Computed values

compound & space group & system & method & result & experimental value \\
\hline
B20 RuGe & P213 & -1% uniaxial strain along [111] & HSE12s & calculated direct gap E_g,dir 0.719 eV; E(ε) − E(0) 1.631 meV per atom; uniaxial stress (+ tensile, − compressive) -3.662 GPa & unstrained RuGe (B20 cubic, P213): band gap 0.15 eV (ceramic, electrical resistivity) \\
C16H20N2 & P21/c, No. 14 & - & r²SCAN+rVV10 & C 2p electron count per atom (filled states) 2.9; DOS-weighted average of E − E_VBM over occupied C 2p states -5.67 eV; H 1s electron count per atom (filled states) 0.7; DOS-weighted average of E − E_VBM over occupied H 1s states -6.29 eV; N 2p electron count per atom (filled states) 3.1; DOS-weighted average of E − E_VBM over occupied N 2p states -5.06 eV & - \\